PBE gives Sr2CaMoO6 (P21/c) a D_calc of 4.79 g/cm³, a formation energy with respect to competing phases of -8 meV atom⁻¹ and a cohesive energy per atom of 5.71 eV per atom.

In experiments on SiO2 (Cc), the volume is 14.65 Å³/atom (diffraction). PBEsol predicts that silica (SiO₂) (#9) has a V/N of 15.5 Å³/atom.

PBEsol with the coupling to phonons gives Zr₄PtCu (#97) a Sommerfeld constant γ of 21.21 mJ/(mol K²).

r2SCAN predicts that double perovskite barium indium niobate has an optical dielectric constant calculated with r2SCAN of 4.53.

r2SCAN predicts that Tl₂HgGeSe₄ (#121) has an optical dielectric constant calculated with r2SCAN of 9.19.

PBE gives Ba₃Er₄O₉ (#155) a D_calc of 7.52 g/cm³ and a formation energy with respect to competing phases of 7 meV atom⁻¹.

r²SCAN+rVV10 predicts that LiOH·3H₂O (#1) has a formation energy per atom of -1.19 eV per atom.

r2SCAN predicts that Rb₄ZnFe₂GeS₈ (#3) has a total magnetic moment per atom of 0.00 μB per atom.

r2SCAN gives the (102) surface of SmCuAs2 (P4/nmm) (remark: on (102)) a dissociative adsorption barrier of gas-phase NH₃ (r2SCAN) of 0.00 eV.

r2SCAN gives YScRu4B4 (F222) a formation energy per atom of -0.57 eV per atom.

r²SCAN+rVV10 predicts that Li₂PdPt (#139) has a D_calc of 9.80 g/cm³, a formation energy with respect to competing phases of 74 meV atom⁻¹, a cohesive energy per atom of 3.86 eV per atom and a N(EF) of 0.28 per eV per atom.

DD-r²SCANH with spin-orbit coupling gives Sr₂IrH₅ (#129) an Eg^dir − Eg (DD-r2SCANH) of 0.00 eV.

When NaBr (Fm-3m) is measured, the volume is 26.65 Å³/atom (305 K, diffraction). PBE predicts that NaCl-type sodium bromide has a V/N of 27.5 Å³/atom.

HSE06 gives neutral Co on the Ag site in silver cobalt oxide (AgCoO₂) (#166) (28-atom supercell) a computed largest spacing between adjacent energy levels near the Fermi level of 1.875 eV, a computed HOMO-LUMO energy gap ΔEHL of 1.875 eV, a cell spin magnetic moment of 2 μ_B and a largest atomic spin magnetic moment of 2.088 μ_B.

self-consistent phonons (a learned potential corrected by r²SCAN+rVV10, on DFT's structure as the potential relaxed it when warm) predicts that silver iodide (AgI) (#225) (temperature: 300) has a lowest static phonon frequency in the supercell at 300 K (SCPH, r2SCAN-corrected potential) of 19 cm⁻¹, a static-limit frequency of the lowest-lying mode that doubles the unit cell, from SCPH at 300 K with a machine-learned potential corrected to the r2SCAN level of 26 cm⁻¹, a static-limit frequency of the softest q = 0 optical phonon at 300 K from SCPH with a machine-learned force field corrected to r²SCAN of 59 cm⁻¹, a static frequency of the softest zone-centre optic mode, when that mode is polar, from SCPH at 300 K using an r²SCAN-corrected interatomic potential of 59 cm⁻¹, an anharmonicity measure σ^A at 300 K (SCPH, structure relaxed with an r2SCAN+rVV10-corrected MLIP) of 0.49 and a vibrational free energy at 300 K from SCPH with an r2SCAN-corrected potential of -94.5 meV atom⁻¹.

As measured, LaSi (Pnma) has a volume of 25.16 Å³/atom (diffraction). r2SCAN predicts that FeB-type lanthanum monosilicide (#62) has a V/N of 25.9 Å³/atom.

r2SCAN predicts that CoNiBe₂ (#225) has a D_calc of 6.60 g/cm³, a cohesive energy per atom of 4.60 eV per atom and a N(EF) of 0.33 per eV per atom.

PBEsol, Reuss's bound at 300 K predicts that AgCd (#62) has a PBEsol Reuss bulk modulus KR at 300 K of 85 GPa.

PET-OMat-S (machine-learned potential) predicts that RuPdSi₂ (#123) has a V/N of 13.5 Å³/atom.

r2SCAN predicts that Zn₂Mo₃O₈ (#160) has a D_calc of 6.04 g/cm³, a formation energy with respect to competing phases of 45 meV atom⁻¹ and a cohesive energy per atom of 5.22 eV per atom.

r²SCAN+D4 gives germanium disulfide (GeS₂) (#137) a layer exfoliation energy of 15.7 meV/Å², an IP of the freestanding monolayer of 5.92 eV, a total magnetic moment per area of an isolated single layer of 0 μB per nm², a computed difference between the minimum direct gap and the fundamental band gap of the freestanding monolayer of 0.21 eV and a computed band gap shift of the free-standing single layer relative to the bulk of 0.37 eV.

r2SCAN gives Rb₅Na₇Lu₄F₂₄ (#3) a static dielectric constant of 7.8.

PBEsol predicts that NiAs-type chromium antimonide(101̄0) (10.3 Å slab) has a mean distance to the closest neighbouring atom of 2.682 angstrom, a slab thickness d between the centres of the outermost atoms of 9.162 angstrom and a shortest interatomic distance of 2.675 angstrom.

VASP (PBEsol with hybrid band edges) gives a crystal of SnSe grown at anion share 1 and a temperature of 670 °C, with silver doping of 10^20.37 per cm³ a log10 p (cm^-3) of 20.17, a thermal ionisation energy of the acceptor of 0.00916 eV, a common logarithm of the compensating charge per cubic centimetre of 19.01 and a chemical-potential supersaturation of 0.176 eV.